First-principles data

orthorhombic Ag₂Cu₃NiSn₂ (Amm2, orthorhombic); DFT (PBE); electronic DOS in a window of about ±0.2 eV centered on the Fermi energy: 0.398 states/eV per atom
LiCaYF6 (P3); r2SCAN meta-GGA; density ρ: 4.05 g/cm^3; energy relative to the most stable decomposition products: 25 meV/atom; cohesive energy: 5.55 eV per atom
trigonal AuMnSn₂ (P3̄m1, trigonal); r2SCAN meta-GGA; density ρ: 9.24 g/cm^3; energy relative to the most stable decomposition products: 84 meV/atom; cohesive energy: 3.40 eV per atom; density of states at the Fermi level: 0.36 per eV per atom
Tl3Bi2Br9 (P-3m1); DFT (PBE); formation energy from the elements: -0.8 eV per atom
Y2PSe (P4/mmm); r2SCAN meta-GGA; density ρ: 5.13 g/cm^3; energy relative to the most stable decomposition products: 42 meV/atom; cohesive energy: 5.54 eV per atom; density of states at the Fermi level: 0.30 per eV per atom
Cr2SiO4 (Fddd); DFT (PBE); volume: 11 A^3/atom; vs experiment: volume 10.89 Å³/atom (diffraction)
orthorhombic NaNiP₃ (Cmmm, orthorhombic), no spin; r2SCAN meta-GGA; volume: 16 A^3/atom
hexagonal Be₃Mg₂Si₃Y (P6̄m2, hexagonal); r2SCAN meta-GGA; density ρ: 2.85 g/cm^3; cohesive energy: 3.88 eV per atom; density of states at the Fermi level: 0.21 per eV per atom
tetragonal O₂Zr (P4₂/nmc, tetragonal), +2% biaxial strain in the (001) plane; GW (G0W0@PBE); calculated direct band gap: 5.188 eV; vs experiment: O2Zr (tetragonal, P42/nmc): smallest direct gap 5.87 eV (film, nanostructure, 5 nm layers in Al2O3 nanolaminate, Al2O3 absorption subtracted, optical transmission and reflection)
half-Heusler LiPZn, -1% uniaxial strain along [001]; DFT-LDA; volume: 15 A^3/atom; vs experiment: unstrained LiPZn (F-43m): volume 16.08 Å³/atom (diffraction)
hexagonal Co₃InY₂ (P6₃/mmc, hexagonal), no spin; r2SCAN meta-GGA; volume: 17 A^3/atom
orthorhombic BiFeO₃ (Pcca, orthorhombic); r2SCAN+rVV10; largest site-resolved magnetic moment: 3.49 μ_B; saturation magnetic polarisation Js: 0.00 T; E(lowest non-FM order) − E(FM): -238 meV per magnetic atom; vs experiment: BiFeO3 (R3c): ordered moment 3.75 μB (for Fe), saturation magnetisation 0.0146 T (nanostructure, 300 K, weak ferromagnetism, nanocrystalline film, from hysteresis loop)
hexagonal ordered In₀.₅Ga₀.₅Se (P6₃mc, hexagonal), -1.5% biaxial strain in the (0001) plane; PBE+D3(BJ); a-axis length: 3.831 Å; cell length c: 16.52 Å; density ρ: 5.416 g/cm^3; average nearest-neighbour interatomic distance: 2.557 Å; shortest center-to-vertex distance in the Ga coordination polyhedron: 2.500 Å; longest Ga bond length in the first coordination shell: 2.613 Å
rhombohedral Al₂O₃(112̄0) slab (R3̄, rhombohedral), 9.6 Å film; DFT-LDA (remark: doubtful: it includes the strain energy of another functional's geometry); E_surf: 2.3 J m⁻²; vs experiment: Al2O3 (phase not stated): mean surface energy 0.905 J/m² (polycrystal)
orthorhombic IrRh₂Zn₅ (Pnma, orthorhombic); r2SCAN+rVV10; density ρ: 11.28 g/cm^3; energy relative to the most stable decomposition products: 24 meV/atom; cohesive energy: 3.82 eV per atom; density of states at the Fermi level: 0.28 per eV per atom
hcp Hf, +1.5% shear strain between [0001] and [11-20]; DFT (PBEsol); average nearest-neighbour interatomic distance: 3.075 Å; shortest center-to-vertex distance in the Hf coordination polyhedron: 3.075 Å; longest Hf bond length in the first coordination shell: 3.160 Å
orthorhombic CoLiMnO₄ (Imma, orthorhombic); r2SCAN+U; magnetic moment: 0.0 μ_B/atom
trigonal F₆GeTl₂ (P3̄m1, trigonal); a calculation of effective masses (r2SCAN on HSE06's structure, without spin-orbit coupling); direction-averaged hole mass: 2.18 mₑ; DOS effective mass of electrons mde: 0.93 mₑ; electron effective mass in the lightest direction: 0.55 mₑ; maximum directional electron effective mass: 0.72 mₑ; energy of the next band above the CBM at the same k-point, relative to the CBM: 1.73 eV; hole DOS mass: 11.02 mₑ
monoclinic C₄Cd₃N₈Tl₂ (C2/m, monoclinic); HSE06 hybrid DFT; calculated minimum direct energy gap: 2.53 eV
δ-AuSn (P6₃/mmc, hexagonal), +2% biaxial strain in the (11-20) plane; DFT (PBEsol); electron-phonon coupling constant λ: 0.496; mean free path of electrons at room temperature: 10.28 nm
triclinic Al₃Na₄O₁₄Si₃ (P1, triclinic); r2SCAN meta-GGA; formation energy from the elements: -2.7 eV per atom
B1 ClLi; the Bethe-Salpeter equation (on r2SCAN's bands, from G0W0's gap); calculated lowest dipole-allowed excitonic transition energy (using the G_0W_0 gap): 8.49 eV
tetragonal Nb₂O₅ (P4₁2₁2, tetragonal); r2SCAN meta-GGA; calculated EP at the smallest direct gap: 0.04 eV
MgZnO2 (P4/mmm); DFT-LDA; static εr: 15